Computed values

* ZnO (space group F-43m), +4.5% biaxial strain in the (111) plane: RPBE volume 14 Å³ per atom; vs experiment: unstrained ZnO (P63mc): volume 11.90 Å³/atom (293 K, diffraction)
* CsAgS (space group Cmcm): DFT-PBE volume 43 Å³ per atom
* CaZrSiO₅ (space group P-1): DFT (r2SCAN) volume 13 Å³ per atom
* ordered Ga₀.₅Al₀.₅As (space group P3m1), +1.2% axial strain in the [0001] direction: PET-OMAD-S (machine-learned potential) volume 23 Å³ per atom
* Na₂Ag₅F₈ (space group C2/m): DFT (r2SCAN) volume 15 Å³ per atom
* Cu₂In₃ (space group C2/m), 7.5 GPa: DFT-PBEsol volume 17 Å³ per atom
* LaInTe₂ (space group I4₁md): hybrid DFT (HSE06) volume 31 Å³ per atom
* BeCrO₄ (space group I-4): DFT (r2SCAN) volume 15 Å³ per atom